1. WPd2 (space group I4/mmm): DFT (r2SCAN) Fermi-level DOS including spin-orbit effects 0.71 per eV per atom
2. RbPbBr3 (space group Pnma): r2SCAN+rVV10 distance to the convex hull 2 meV/atom, cohesive energy Ec 3.13 eV per atom, D_calc 5.11 g/cm³, formation enthalpy with spin-orbit coupling -1.400 eV per atom
3. Li2Cu2F5 (space group P-1): r2SCAN+U total magnetic moment per atom 0.00 μ_B/atom
4. TaNiAs2 (space group Pnma): DFT (r2SCAN) volume per atom 15.4 Å3/atom
5. ordered Ge0.75Si0.25O2 (space group P3221), absolute temperature 300 K: DFT (r2SCAN) median free path ℓ of the phonons that carry heat 49 nm, median vg (heat carriers) 2.8 km s⁻¹, median lifetime of heat-carrying phonons 17 ps
6. AgCd2InO4 (space group I-42m), at the lattice parameters of AgZn2InO4: SevenNet-0+D3(BJ) (machine-learned potential) min. optical phonon freq. at Γ (imag. as negative) -78.53 cm^-1
7. GdNiSi (space group I41md): HISS volume per atom 18.3 Å3/atom
8. Cu2Au4Al (space group I4/mmm): DFT (r2SCAN) avg. Bader charge (Cu) 0.33 e, avg. Bader charge (Au) -0.65 e, avg. Bader charge (Al) 1.95 e
9. CaZnFe(AsO4)2(O2) (space group P-1): r2SCAN+U one-dimensional rms displacement of Ca atoms at 298 K 0.122 Å, one-dimensional rms displacement of Zn atoms at 298 K 0.098 Å, one-dimensional rms displacement of Fe atoms at 298 K 0.083 Å, one-dimensional rms displacement of As atoms at 298 K 0.076 Å, one-dimensional rms displacement of O atoms at 298 K 0.099 Å
10. film of GaP(110) on Nb2O5(100): r2SCAN+rVV10 W_sep 0.407 J m⁻², minimum interfacial distance 1.67 Å, interface dipole -0.556 eV
11. Ca2LaYGa4Si2Ge2 (space group C2/m): hybrid DFT (HSE06) volume per atom 22.3 Å3/atom
12. CaY2H8 (space group Immm): r2SCAN shifted to the HSE06 gap computed offset of the absorption onset above the band gap 1.05 eV, lowest photon energy with direct absorption coefficient α_dir ≥ 10 μm⁻¹ 2.53 eV, direct optical absorption coefficient α at λ = 589 nm 0.00 per μm, ideal solar cell efficiency for a 0.5 μm thick absorber with direct absorption only 7.1 %
13. CrSi2-type NbGe2, spin-orbit: if heavy: anisotropic Eliashberg theory in r2SCAN Tc (anisotropic Eliashberg, r2SCAN, any SOC correction included) 7.9 K
14. ordered W0.25Mo0.75SeS (0001) (space group P3m1), terminated by Se over Mo, Se, Se, Mo, Se, S and W, from the bulk band edges: hybrid DFT (HSE06) surface ionization energy 5.47 eV
15. BaAgTeF (space group P4/nmm): r2SCAN+rVV10 elastic tensor component C11 93.9 GPa, elastic tensor component C12 28.6 GPa, elastic tensor component C13 40.3 GPa, elastic tensor component C33 51.1 GPa, elastic tensor component C44 17.9 GPa, elastic tensor component C66 20.0 GPa
16. SnGeS3 (space group P21/c): HSE06+D3 a 7.125 Å, lattice constant b 9.931 Å, c 6.810 Å, β angle 105.33 ° [experiment: b = 10.22, c = 6.873 Å (on the paper's own axes)]
17. Cs2HPO4·2H2O (space group P21/c): r2SCAN + SOC valence-band spin splitting 0.00 meV, valence-band spin-splitting coefficient α 0.00 eV Å, conduction-band spin splitting Δc 0.00 meV, spin-splitting coefficient α for conduction electrons 0.00 eV Å
18. cubic pyrochlore Y2Ge2O7 (111): DFT (r2SCAN) (remark: may be polar) γ_surf 1.76 J m⁻²
19. In2AlMoO6 (space group R3): r2SCAN+U electron effective mass m* 0.34 mₑ
20. NiPtHfO6 (space group P42nm): r2SCAN+U electron effective mass m* 5.50 mₑ
21. TiBrI2 (space group Ama2): PBEsol+SOC (remark: doubtful: the k-mesh, or the interpolation on it, may be too coarse) total magnetic moment per atom 0.12 μ_B/atom
22. ordered Cd0.75Zn0.25Te0.5Se0.5 (210) (space group Pmn21): r2SCAN+rVV10 surface ionization energy 5.72 eV
23. Y4Ni2Zn3 (space group P2/m): DFT (r2SCAN) elastic tensor component C11 121 GPa, elastic tensor component C12 38.7 GPa, elastic tensor component C13 44.6 GPa, elastic tensor component C22 98.5 GPa, elastic tensor component C23 55.5 GPa, elastic tensor component C33 110 GPa
24. K2PuTa2O7 (space group I4/mmm): DFT (r2SCAN) minimum Ta–O interatomic distance 1.85 Å, minimum Pu–O interatomic distance 2.70 Å, minimum K–O interatomic distance 2.72 Å